DFT results

At the PBEsol+DMFT at 300 K with a fixed double counting, paramagnetic level, CsTi2OTe2 (No. 123) (double counting: fixed, kelvin: 300) shows a gap in the paramagnetic DMFT spectral function of 0.0 eV, a correlation-induced mass enhancement calculated with DMFT of 1.7, a γ per formula unit (DMFT) of 12.0 mJ/(mol K²), a DMFT long-time local moment along one axis in the paramagnetic state, maximum over sites of 0.3 μB and a largest unscreened (instantaneous) local moment along one axis within DMFT of 1.58 μB.
At the PBEsol+DMFT at 600 K with no U on the anions, paramagnetic level, CdI2-type iron(II) iodide (double counting: following, kelvin: 600) shows a gap in the paramagnetic DMFT spectral function of 2.4 eV, a DMFT long-time local moment along one axis in the paramagnetic state, maximum over sites of 3.8 μB and a largest unscreened (instantaneous) local moment along one axis within DMFT of 3.87 μB.
At the PBEsol+DMFT at 600 K, paramagnetic level, SrMn2Sb2 (No. 139) (double counting: following, kelvin: 600) shows a gap in the paramagnetic DMFT spectral function of 0.2 eV, a DMFT long-time local moment along one axis in the paramagnetic state, maximum over sites of 4.6 μB and a largest unscreened (instantaneous) local moment along one axis within DMFT of 4.66 μB.
At the PBEsol+DMFT at 600 K with a fixed double counting, paramagnetic level, ZrCoP (No. 62) (double counting: fixed, kelvin: 600) shows a gap in the paramagnetic DMFT spectral function of 0.0 eV, a correlation-induced mass enhancement calculated with DMFT of 1.2, a γ per formula unit (DMFT) of 1.0 mJ/(mol K²), a DMFT long-time local moment along one axis in the paramagnetic state, maximum over sites of 0.1 μB and a largest unscreened (instantaneous) local moment along one axis within DMFT of 1.39 μB.
According to PBEsol+DMFT at 600 K with a fixed double counting, paramagnetic, Ti3VSn2 (No. 187) (double counting: fixed, kelvin: 600) has a gap in the paramagnetic DMFT spectral function of 0.0 eV, a correlation-induced mass enhancement calculated with DMFT of 1.8, a γ per formula unit (DMFT) of 33.1 mJ/(mol K²), a DMFT long-time local moment along one axis in the paramagnetic state, maximum over sites of 1.3 μB and a largest unscreened (instantaneous) local moment along one axis within DMFT of 2.37 μB.
According to PBEsol+DMFT at 600 K, paramagnetic, K2Cr3SbO8 (No. 12) (double counting: following, kelvin: 600) has a gap in the paramagnetic DMFT spectral function of 2.5 eV, a DMFT long-time local moment along one axis in the paramagnetic state, maximum over sites of 2.9 μB and a largest unscreened (instantaneous) local moment along one axis within DMFT of 3.07 μB.
According to PBEsol+DMFT at 600 K with a fixed double counting, paramagnetic, Mn2Be (No. 140) (double counting: fixed, kelvin: 600) has a gap in the paramagnetic DMFT spectral function of 0.0 eV, a DMFT long-time local moment along one axis in the paramagnetic state, maximum over sites of 2.6 μB and a largest unscreened (instantaneous) local moment along one axis within DMFT of 3.05 μB.
At the PBEsol+DMFT at 600 K with a fixed double counting, paramagnetic level, Mn2Au (No. 139) (double counting: fixed, kelvin: 600) shows a gap in the paramagnetic DMFT spectral function of 0.0 eV, a DMFT long-time local moment along one axis in the paramagnetic state, maximum over sites of 3.7 μB and a largest unscreened (instantaneous) local moment along one axis within DMFT of 3.82 μB. Experimentally, Mn2Au (tetragonal I4/mmm) has a band gap of 0 eV (metallic, no gap).